Computed values

formula, space group, case, method, remark, result, experiment
Rh2VSn, I4/mmm, -, r2SCAN meta-GGA, -, cell volume per atom 15.3 A^3/atom, volume = 15.04 Å³/atom (diffraction)
C8H8O2Se2, "P-1, triclinic", -, r2SCANh, -, computed Eg 1.73 eV, -
Ba2PdCu3Sb4, "P-4m2, tetragonal", -, r2SCAN meta-GGA, -, 5s-projected electron count per Sb site in the occupied bands 1.8; Sb 5s-band center vs. EF (occupied states) -9.46 eV; 5p-projected electron count per Sb site in the occupied bands 4.0; Sb 5p-band center vs. EF (occupied states) -2.97 eV, -
SrCa2Te3, "Immm, orthorhombic", -, r2SCAN+rVV10, -, dω_max/dP 7.2 cm-1/GPa; mode Grüneisen parameter γ of the highest optical phonon 1.56; lowest Grüneisen parameter among modes from 50 cm-1 upward -0.1; bulk modulus 40 GPa, -
zircon-type NbBO4, -, -, HSE06 hybrid DFT, -, computed Eg 4.24 eV, -
PbZnS2, "R-3m, rhombohedral", at 1.5 GPa, PET-OMat-S (machine-learned potential), -, cell volume per atom 20.9 A^3/atom, -
CdIr2Ge2, I4/mmm, -, DFT-LDA, -, lowest optical phonon frequency at Γ (imaginary shown as negative) 47.46 cm-1, -
SrCl2·6H2O, P321, -, r2SCAN+rVV10, -, 2p-projected electron count per O site in the occupied bands 5.0; centroid of the occupied O 2p PDOS (E_VBM = 0) -3.53 eV; 1s-projected electron count per H site in the occupied bands 0.4; centroid of the occupied H 1s PDOS (E_VBM = 0) -6.41 eV; 3p-projected electron count per Cl site in the occupied bands 5.6; centroid of the occupied Cl 3p PDOS (E_VBM = 0) -0.59 eV, -
orthorhombic NiSi, "Pnma, orthorhombic", "Si 2p core level, reference: silicon, in space group 227", r2SCAN meta-GGA, -, BE relative to EF 99.33 eV; core-level binding energy shift 0.54 eV; core-level shift in the initial-state approximation 0.90 eV; screening correction to the initial-state core-level shift -0.36 eV, -
HfNbC2, "R3m, rhombohedral", on the lattice of TiNbC2, PET-OMat-S (machine-learned potential), -, lowest optical phonon frequency at Γ (imaginary shown as negative) 169.0 cm-1, -
RaSnCl5F, "Cm, monoclinic", -, GGA-PBEsol, -, cell volume per atom 26.5 A^3/atom, -
BaGa2Sb2O7, "R32, rhombohedral", n-type conduction, r2SCAN+SOC, -, maximum PF/τ at 300 K 14 ×10¹⁰ W/(m K² s); maximum PF/τ at 600 K 27 ×10¹⁰ W/(m K² s); maximum PF/τ at 900 K 35 ×10¹⁰ W/(m K² s), -
MgSnAsP, "I212121, orthorhombic", "light: sun, lifetime: 1, gap: HSE06, bands: semilocal", "a photovoltaic cell's simulation (drift-diffusion, with HSE06's gap and AMSET on r2SCAN's bands)", -, photovoltaic efficiency η in sunlight 18.1 %; open-circuit photovoltage under sunlight 1.02 V; short-circuit responsivity under the solar spectrum 216 mA/W; J–V curve fill factor under solar irradiation 82 %, -
Ca2VO3, "Immm, orthorhombic", -, r2SCAN+U, -, V–O nearest-neighbor distance 2.22 angstrom; Ca–O nearest-neighbor distance 2.30 angstrom, -
Na2CuP, "Cmcm, orthorhombic", -, r2SCAN meta-GGA, -, shear modulus 23.2 GPa; Young's modulus E 57.7 GPa; lateral contraction ratio ν 0.25; density ρ 3.01 g/cm3; modulus of hydrostatic compression 37.4 GPa; elastic anisotropy (universal index) 1.5, -
Sc4ZrAl, "Cmmm, orthorhombic", -, r2SCAN meta-GGA, "metallic, and in good metals electrons carry most of the heat", "bulk/shear modulus ratio 1.70; longitudinal acoustic velocity 5.71 km s⁻¹; transverse elastic wave velocity vt 3.27 km s⁻¹; mean sound velocity vm 3.64 km s⁻¹; Debye temperature 383 K; κph,min 0.86 W m⁻¹ K⁻¹", -
Mg14ZnGa, "P-6m2, hexagonal", "neutral point defect V_Mg (next to 1 Ga, 10 Mg and 1 Zn), 48-atom cell", OFR2, doubtful, mean density of states in a window of roughly ±0.4 eV centred on EF 0.358 states/eV per atom, -
Ta2VMo, "Fm-3m, cubic", -, r2SCAN meta-GGA, -, optical reflectivity R at 450 nm 50 %; optical reflectivity R at 550 nm 49 %; optical reflectivity R at 633 nm 49 %; optical reflectivity R at 650 nm 49 %, -
BaPdZnSi2, I-4m2, -, r2SCAN meta-GGA, -, optical reflectivity R at 450 nm 48 %; optical reflectivity R at 550 nm 40 %; optical reflectivity R at 633 nm 44 %; optical reflectivity R at 650 nm 44 %, -
In2Se5, I4/m, -, GGA-PBEsol, without LO-TO splitting, ω_max(Γ) 237 cm-1, -
Fr2NaScBr6, "Fm-3m, cubic", -, r2SCAN+rVV10, -, zz component of the Fr electric-field-gradient tensor in its principal axis system 0.00 ×10²¹ V/m²; zz component of the Na electric-field-gradient tensor in its principal axis system 0.00 ×10²¹ V/m²; zz component of the Sc electric-field-gradient tensor in its principal axis system 0.00 ×10²¹ V/m²; zz component of the Br electric-field-gradient tensor in its principal axis system 13.0 ×10²¹ V/m²; quadrupole asymmetry parameter for bromine 0.00; magnitude of the Br quadrupole coupling constant 97.1 MHz, -
MnP-type RuP, -, -, r2SCAN meta-GGA, -, d ln M/d ln V 1.53; modulus of hydrostatic compression 204 GPa, -
YPdSi2, Cmcm, -, r2SCAN meta-GGA, -, imaginary part of the interband dielectric function at 0.5 eV 46; imaginary part of the interband dielectric function at 0.75 eV 31; imaginary part of the interband dielectric function at 1 eV 27; imaginary part of the interband dielectric function at 1.25 eV 21; imaginary part of the interband dielectric function at 1.5 eV 18; imaginary part of the interband dielectric function at 2 eV 16, -
PtCuAu, "I4mm, tetragonal", -, r2SCAN meta-GGA, -, volume-normalized absorption cross section of a small nanosphere in water (400–700 nm) 19 μm²/μm³; volume-normalized absorption cross section of a small nanosphere in water (700–1350 nm) 4.6 μm²/μm³, -
LaPtO3, "C2/m, monoclinic", -, r2SCAN shifted to the HSE06 gap, -, "index of refraction at 589 nm approximately perpendicular to the bc-plane 2.51; refractive index at 589 nm for light polarized along b 2.58; refractive index (589 nm, 3° from c) 2.62", -
m-HfO2, -, Sn_Hf-Sn_Hf complex, PBE0, some electrons of Sn_Hf–Sn_Hf(-4) may be the host's own; the host may rearrange around Sn_Hf–Sn_Hf(-4), Eb for Sn_Hf (q = -2) + Sn_Hf (q = -2) -> (Sn_Hf–Sn_Hf) (q = -4) (isolated defects minus complex) -0.52 eV, -
CdSbS2Cl, Pnma, "Li on Cd's site, in the growth that favours it most", r2SCAN with HSE06 band edges, -, formation energy (EF = Eg/2) 0.15 eV, -
Sr3Au3Al2, "Cmcm, orthorhombic", -, r2SCAN meta-GGA, -, zz component of the Al electric-field-gradient tensor in its principal axis system 1.44 ×10²¹ V/m²; quadrupole asymmetry parameter for aluminum 0.05; magnitude of the Al quadrupole coupling constant 5.11 MHz; highest Al NQR frequency 1.53 MHz, -
Gd4ZrO4Se4, "C2/m, monoclinic", -, r2SCAN meta-GGA, -, effective mass of electrons 0.56 m₀, -
rhombohedral BaGeF6(11-20)/rhombohedral CuInO2(01-12), -, -, r2SCAN+rVV10, -, ideal work of separation 0.749 J/m^2; shortest nearest-neighbour distance across the interface 2.30 angstrom; dipole-induced potential shift at the interface 0.0688 eV, -
BaSeBr, "Immm, orthorhombic", -, PET-MAD-S 1.6 (machine-learned potential), -, cell volume per atom 37.0 A^3/atom, -
YAgSeS, "R-3m, rhombohedral", -, r2SCAN meta-GGA, -, energy above the convex hull 58 meV/atom; atomization energy per atom 4.57 eV per atom; density ρ 5.47 g/cm3, -